Tc2O3F2 (space group P-1) / r²SCAN / nearest neighbours (Tc–O) 1.85 Å / nearest neighbours (Tc–F) 2.04 Å
Er(HSO4)3 (space group P21/c) / r²SCAN / formation energy -1.72 eV per atom
SrMg2Zn2 (space group I4/mmm), neutral V_Zn defect, 25-atom cell / r²SCAN / density of states within about 0.4 eV of the Fermi level 0.574 states/eV per atom
ordered Zr0.5Ti0.5Br4 (space group P2) / r2SCAN+D3(BJ)-ATM / lowest optical phonon at the zone centre (negative if imaginary) 31.09 cm⁻¹ / mean electronic relative permittivity 4.111 / long-wavelength refractive index (mean over directions) 2.027
Er5Si3 (space group P63/mcm) / r²SCAN / plasma energy 1.9 eV / root mean square Fermi speed 0.27 ×10⁶ m/s / coupling weighted logarithmic mean phonon energy 11 meV / coupling weighted root mean square phonon energy 17 meV / lambda times mean square phonon energy 90 meV² / phonon energy below which half of lambda lies 11 meV
ScPd (space group Pm-3m) / LDA / lattice constant a 3.229 Å; vs measured: a = 3.283 Å (CsCl type)
tetragonal InGaAs2(112) [zincblende (110)]/tetragonal AlInAs2(112) [zincblende (110)] interface, fit 2 / r2SCAN+rVV10 / work of separation 1.59 J/m² / shortest distance across 2.47 Å / interface dipole -0.01 eV
CrFePt2 (space group I-4m2) / r²SCAN (remark: without LO-TO splitting) / highest zone-center phonon 218 cm⁻¹
La2Rh4P3 (space group I-4m2) / r²SCAN / mean interband ε2 from 800 to 2500 nm 33
ordered CdTe0.75Se0.25(010) slab (space group Pmm2), top layer CdSe, then CdTe, from the bulk band edges / HSE06 / surface ionization energy 5.76 eV
Ta4FeCu (space group P4/mcc) / r²SCAN / mean Bader charge (Ta) 0.58 e / mean Bader charge (Fe) -1.21 e / mean Bader charge (Cu) -1.12 e
Sr4Ta2O9 (space group P63/m) / GW (G0W0 from r2SCAN) / calculated band gap 6.73 eV; vs measured: Sr4Ta2O9 (cubic): band gap = 4.81 eV (powder)
KAsO3 (space group P212121), (011) surface, ending in KO over KO and O, from the bulk band edges / r²SCAN / surface electron affinity 2.29 eV
TaSi2 (space group P3112), Fe_Ta defect, 1 in 9 / r²SCAN / lattice constant a 4.726 Å / lattice constant c 6.544 Å / mean distance from the doped site to its 10 nearest neighbours 2.631 Å / change in volume per atom -2.133 %
ordered Mg0.5Zn0.5Pd3 (space group P4/mmm) / r²SCAN / mean Bader charge (Mg) 1.62 e / mean Bader charge (Pd) -0.37 e / mean Bader charge (Zn) 0.58 e
K2MoBr6 (space group I4/m) / r2SCAN+U+rVV10 / distance to the next valence band of its spin 0.05 eV
NiCr2TiO6 (space group R3) / r2SCAN+U / magnetisation 0.47 T
clinoenstatite (MgSiO3), Pr_Mg defect, site 4e at 0.24 0.01 0.46 / r2SCAN with HSE06 band edges / zero phonon line (hole capture at charge 0) 5.78 eV / relaxation energy (hole capture at charge 0) 0.95 eV / mean phonon energy (hole capture at charge 0) 81 meV / lower bound on the Huang Rhys factor (hole capture at charge 0) 11.6 / classical barrier to nonradiative capture (hole capture at charge 0) 6.18 eV / emission peak if radiative (hole capture at charge 0) 4.83 eV
Ta2SnO6 (space group C2/c), at 10 GPa / r²SCAN / volume 12.0 Å³ per atom; vs measured: Ta2SnO6 (Cc) at ambient pressure: volume = 12.85 Å³/atom (diffraction)
La2ScRh4Ge3 (space group C222), Sb_Ge defect (8-fold site), 1 in 9 / r²SCAN / density of states within about 0.4 eV of the Fermi level 0.549 states/eV per atom
ZrCu2Ge (space group Fm-3m) / HSE06 / formation energy -0.15 eV per atom
Cs2TcI4Br2 (space group C2/m) / r2SCAN+rVV10 / hole mass (along b) 0.57 m_e / hole mass (at 26° from [101]) 0.95 m_e / hole mass (at 12° from [10−1]) 42 m_e
Si (space group P21/m) / HSE06 / electronic permittivity 11.3 / refractive index 3.36 / birefringence 0.151 / reflectance below the gap 0.293 / electronic polarisability 3.82 Å³ per formula unit; vs measured: Si (Fd-3m): electronic permittivity = 12; Si (diamond, Fd-3m): refractive index = 3.44 (at 2500 nm)
K2Pb(OH)6 (space group R-3) / r²SCAN / elastic constant (C11) 54.5 GPa / elastic constant (C12) 21.8 GPa / elastic constant (C13) 32.8 GPa / elastic constant (C33) 57.1 GPa / elastic constant (C44) 22.5 GPa / elastic constant (C14) 8.4 GPa
Sc3HfIr4 (space group I4/mmm) / r²SCAN / mean Bader basin volume (Sc) 9.5 Å³ / mean Bader basin volume (Hf) 12.2 Å³ / mean Bader basin volume (Ir) 23.5 Å³
Na2SrVO(PO4)2 (space group Pnma) / r2SCAN+U / mean Bader basin volume (Na) 8.1 Å³ / mean Bader basin volume (Sr) 16.3 Å³ / mean Bader basin volume (V) 7.5 Å³ / mean Bader basin volume (P) 2.8 Å³ / mean Bader basin volume (O) 15.0 Å³
Ba5PN5 (space group C2/m) / r²SCAN / field gradient Vzz (P) 0.71 ×10²¹ V/m² / field gradient's asymmetry (P) 0.14
In2Al4N3Sb3 (space group P3m1) / HSE06 / density of states within about 0.4 eV of the Fermi level 0.130 states/eV per atom
NiAs-type RhBi (space group P63/mmc) / PBEsol + spin-orbit coupling / plasma energy (a) 6.0 eV / plasma energy (c) 5.0 eV
IrF4 (space group Fdd2) / PBEsol (remark: doubtful: differences from other cells or methods may come from unequal k-meshes, smearings or other settings) / largest spin moment on one atom 0.440 μB
C9H11N3O4 (space group P21) / r2SCAN+rVV10 shifted to the HSE06 gap / refractive index at 589 nm (at 23° from a) 1.52 / refractive index at 589 nm (at 12° from c) 1.88 / refractive index at 589 nm (along b) 2.02
YAl2Si2(10-10) slab (space group P-3m1), top layer half a plane of Y, then AlSi / r²SCAN / outer atoms move out from slab middle (Y) -0.29 Å